## WMo2S6, 2D sheet, in-plane ε_xx = ε_yy = +1.6%
HSE06@PBE results
calculated minimum vertical band gap: 2.228 eV

## AlIn2N3 (C2/m, No. 12)
rev-vdW-DF2 results
remark: doubtful: the gap is so narrow that the bands may be crossed or inverted
calculated minimum vertical band gap: 0.080 eV

## MoSeTe, 2D sheet, parallel-stacked bilayer with Te in the hollow position
revPBE results
calculated minimum vertical band gap: 0.771 eV

## β-lithium nitride
HSE06@PBE results
calculated minimum vertical band gap: 3.367 eV

## In3BN4 (R-3m, No. 166)
DFT-LDA results
calculated minimum vertical band gap: 0.424 eV

## AlBN2 (P3m1, No. 156), (10-10)-plane biaxial strain: -2.4%
HSE06 hybrid DFT results
calculated minimum vertical band gap: 6.614 eV

## 2H-silicon, (0001)-plane biaxial strain: +2%
SCC-DFTB (tight binding) results
calculated minimum vertical band gap: 0.992 eV
experimental value: unstrained Si (Fd-3m): smallest direct gap = 3.37 eV (298 K)

## paraelectric lithium niobate
MS2 results
calculated minimum vertical band gap: 2.839 eV
experimental value: LiNbO3 (R3c): smallest direct gap = 3.8 eV (single crystal, optical absorption)

## (11-20)-oriented ordered Ge0.25Si0.75 surface (P3m1, No. 156), H-capped slab of thickness 7.7 Å
HSE06 hybrid DFT results
calculated minimum vertical band gap: 2.753 eV

## GeSiO4 (C2221)
HSE06@PBE results
calculated minimum vertical band gap: 6.095 eV

## antiperovskite Na3OCl, (001)-plane biaxial strain: +0.5%
optB86b-vdW results
calculated minimum vertical band gap: 2.121 eV

## Ga2AlP2As (I-4m2, No. 119)
GW (G0W0@PBEsol) results
calculated minimum vertical band gap: 2.168 eV

## (100)-oriented BaZnAsF surface (P4/nmm, No. 129), 6.3 Å thick film
HSE06@PBE results
calculated minimum vertical band gap: 1.538 eV

## Na2SnPbI6 (P4/mmm, No. 123), pressurized to 1.5 GPa
PBE0@PBE results
calculated minimum vertical band gap: 1.189 eV

## ScGa4Al3N8 (Pm, No. 6), under uniaxial strain of -3% in the [100] direction, other dimensions fixed
DFT-LDA results
calculated minimum vertical band gap: 2.878 eV

## ScAlN2 (R-3m)
DFT (PBEsol) results
calculated minimum vertical band gap: 2.482 eV

## hexagonal lithium phosphide, (11-20)-plane biaxial strain: -1%
GW (G0W0@PBE) results
calculated minimum vertical band gap: 2.927 eV

## MgZnO2 (P4/mmm), +0.8% biaxial strain in the (110) plane
WC results
calculated minimum vertical band gap: 2.692 eV
experimental value: MgZnO2 (alloy, P63mc): band gap = 4.5 eV (film)

## ordered ZnS0.5Se0.5 (P3m1, No. 156), (0001)-plane biaxial strain: +0.8%
HSE06@PBE results
calculated minimum vertical band gap: 2.633 eV

## B2NAs (P-4m2), -1.5% uniaxial strain along [110]
r2SCAN meta-GGA results
remark: doubtful: the gap is so narrow that the bands may be crossed or inverted
calculated minimum vertical band gap: 0.053 eV

## PbTe (Fm-3m), on the lattice of BaTe
HSE06@PBE results
calculated minimum vertical band gap: 1.403 eV
experimental value: unstrained PbTe (rocksalt, Fm-3m): smallest direct gap = 0.32 eV (300 K, direct)

## Ba2NCl (R-3m)
DFT (PBEsol) results
calculated minimum vertical band gap: 0.926 eV

## 1T-hafnium diselenide (P-3m1, No. 164), (0001)-plane biaxial strain: -0.5%
GW (G0W0@PBE) results
calculated minimum vertical band gap: 2.000 eV
experimental value: unstrained HfSe2 (1T, P-3m1): smallest direct gap = 2.02 eV (reflectivity)

## rock-salt strontium sulfide (Fm-3m, No. 225), uniaxially strained by -1.2% along [111]
B3LYP results
calculated minimum vertical band gap: 4.743 eV
experimental value: unstrained SrS (NaCl structure, Fm-3m): smallest direct gap = 4.83 eV (2 K, at X)

## CaAs2O6 (P-31m, No. 162), in the CaSb2O6 lattice
HSE06@PBE results
calculated minimum vertical band gap: 3.187 eV

## RbI (Fm-3m), on the lattice of KI
GW (G0W0@PBE) results
calculated minimum vertical band gap: 6.350 eV
experimental value: unstrained RbI (rocksalt, Fm-3m): band gap = 6.1 eV

## ordered Zn0.5Cd0.5Se (P3m1, No. 156)
PBE+SOC results
calculated minimum vertical band gap: 0.834 eV
experimental value: Zn0.5Cd0.5Se (alloy, F-43m): band gap = 2.1 eV (experimental value quoted from Adachi's 2009 compilation)

## KZnP (P63/mmc, No. 194)
PBEsol+D3 results
calculated minimum vertical band gap: 0.966 eV

## rock-salt barium oxide, pressurized to 1.5 GPa
GW (G0W0@PBEsol) results
calculated minimum vertical band gap: 3.147 eV
experimental value: BaO (NaCl type, Fm-3m) at ambient pressure: smallest direct gap = 3.98 eV (single crystal, 2 K, direct gap at X point)

## boron arsenide (F-43m, No. 216), in the BP lattice
r2SCAN meta-GGA results
calculated minimum vertical band gap: 3.649 eV
experimental value: unstrained BAs (zinc blende, F-43m): smallest direct gap = 4.12 eV (300 K, spectroscopic ellipsometry)

## GaAl2PSb2 (Cm, No. 8)
HSE06@PBE results
calculated minimum vertical band gap: 1.484 eV

## orthorhombic zinc germanium nitride (Pna21, No. 33), (001)-plane biaxial strain: -3%
revPBE results
calculated minimum vertical band gap: 1.998 eV
experimental value: unstrained ZnGeN2 (orthorhombic, Pna21): band gap = 3.3 eV